First-principles data

Co₂SiO₄ (space group I4̄2d) by r2SCAN -> volume per atom 11.3 Å^3/atom [observed: Co2SiO4 (Pnma): volume 10.62 Å³/atom (diffraction)]
CaAg2 (space group Imma) by r2SCAN -> Drude plasma frequency calculated with r2SCAN 5.26 eV, r2SCAN resistivity of a square wire of width 8 nm at room temperature 17.3 μΩ·cm, ρ_ph(77 K) from Ziman's formula with r2SCAN 1.58 μΩ·cm, r2SCAN relative temperature coefficient of the electron-phonon resistivity, d(ln ρ)/dT, at room temperature 0.35 % per K, r2SCAN Drude scattering time τ at room temperature 22.9 fs, maximum-to-minimum directional resistivity ratio from the r²SCAN functional 1.82
BaPdCd (space group P6₃/mmc) by r2SCAN -> E_form -0.53 eV/atom
Sr₂Mg₂Pd₆Pt₃Al₆ (space group R3̄m) by PBE -> mass density 7.96 g/cm^3, energy relative to competing phases 51 meV per atom, cohesive energy E_c 4.29 eV/atom, DOS at E_F 0.44 per eV per atom
Lu₂Co₁₇ (space group R3̄m), double counting: fixed, kelvin: 600 by PBEsol+DMFT at 600 K with a fixed double counting, paramagnetic -> calculated paramagnetic-phase band gap from dynamical mean-field theory 0.0 eV, DMFT mass enhancement 1/Z 2.1, coefficient of the T-linear electronic heat capacity per formula unit in DMFT 337.8 mJ/(mol K²), maximum persistent local magnetic moment along one axis in the paramagnetic state (DMFT) 0.9 Bohr magnetons, largest single-axis instantaneous local moment from dynamical mean-field theory 1.64 Bohr magnetons
6H-SiC, biaxial ε_∥ = +2.4%, (112̄0) plane by HSE06@PBE -> calculated band gap E_g 2.70 eV [observed: unstrained SiC (6H, P63mc): band gap 3.0 eV (indirect)]
Sr₂VSeS₄ (space group P1̄) by r²SCAN+rVV10 -> mass density 3.61 g/cm^3, energy relative to competing phases 39 meV per atom, cohesive energy E_c 4.58 eV/atom
Rb3TaO4 (space group Cm) by r2SCAN (remark: without LO-TO splitting) -> ω_max(Γ) 849 cm-1
B2 MnZn (space group Pm3̄m) by r2SCAN -> density of states within about 0.4 eV of the Fermi energy 0.394 states/eV per atom, maximum atom-resolved spin moment 3.828 Bohr magnetons [observed: Mn0.50Zn0.50 (alloy, β1, CsCl type, Pm-3m): ordered moment 3.4 μB (for Mn, canted, total Mn moment, neutron diffraction)]
TiVSe2 (space group P-3m1) by r2SCAN -> E_form -1.13 eV/atom
Zr₂TiAg₂ (space group I4/mmm) by r2SCAN -> mass density 7.64 g/cm^3, energy relative to competing phases 56 meV per atom, cohesive energy E_c 4.40 eV/atom, DOS at E_F 0.88 per eV per atom
CePt₂Sn₂ (space group P2₁/m) by r2SCAN (remark: the magnetic order is undecided) -> largest atomic magnetic moment 1.02 Bohr magnetons, magnetization 0.11 T, Fermi-level spin polarization magnitude 15 %, energy of the lowest non-ferromagnetic order relative to the ferromagnetic state 0.0 meV per magnetic atom
LiAlO2 (space group R-3m), on the lattice of LiRhO2 by PBE -> calculated minimum direct energy gap 3.885 eV
MgThN₂ (space group R3̄m) by r2SCAN -> G-modulus 45 GPa, Young's modulus 120 GPa
W2RhAl5 (space group P4/mmm) by PBE -> density of states within about 0.2 eV of the Fermi energy 0.634 states/eV per atom
Fe4Co5Ga (space group C2/m) by r2SCAN -> E_form -0.24 eV/atom
Ca₄VO₅ (space group R3̄m), double counting: following, kelvin: 600 by PBEsol+DMFT at 600 K, paramagnetic -> calculated paramagnetic-phase band gap from dynamical mean-field theory 2.7 eV, maximum persistent local magnetic moment along one axis in the paramagnetic state (DMFT) 2.9 Bohr magnetons, largest single-axis instantaneous local moment from dynamical mean-field theory 2.96 Bohr magnetons
PdTe (space group Fm3̄m) by r2SCAN -> hyperbolic bandwidth 0.00 eV, chroma C* 36, lightness L* 93, a* (CIE 1976 L*a*b*) -7, b* (yellowness/blueness) 36, lowest principal plasma energy 8.59 eV
CsYbBr₃ (space group Pm3̄m) by HSE06 -> calculated direct gap E_g^dir 2.99 eV
Mg-doped GaAs (10^16.62 cm⁻³) grown at 600 °C with an anion share of 0 by VASP (PBEsol with hybrid band edges) (remark: an upper limit) -> log₁₀(compensating charge density/cm⁻³) 12
Li3ScBi2 (space group Pn-3m) by r²SCAN+rVV10 -> magnetic moment 0.00 μB per atom
Sr₂FeRuO₆ (space group P4/mmm) by r²SCAN+U -> mass density 5.85 g/cm^3, energy relative to competing phases 42 meV per atom, DOS at E_F 0.05 per eV per atom
BaMo₃Se₃ (space group P6₃/m) by r²SCAN+rVV10 -> mass density 7.06 g/cm^3, energy relative to competing phases 43 meV per atom, cohesive energy E_c 5.03 eV/atom, DOS at E_F 0.35 per eV per atom
Ti2HfC3 (space group I4/mmm) by PET-OMAD-S (machine-learned potential) -> elastic constant C44 138.1 GPa, Poisson's ratio from the Hill-averaged bulk and shear moduli 0.225, polycrystalline P-wave velocity 7.605 km s⁻¹, transverse acoustic velocity v_T in polycrystalline form 4.530 km s⁻¹, θ_D^el 675.6 K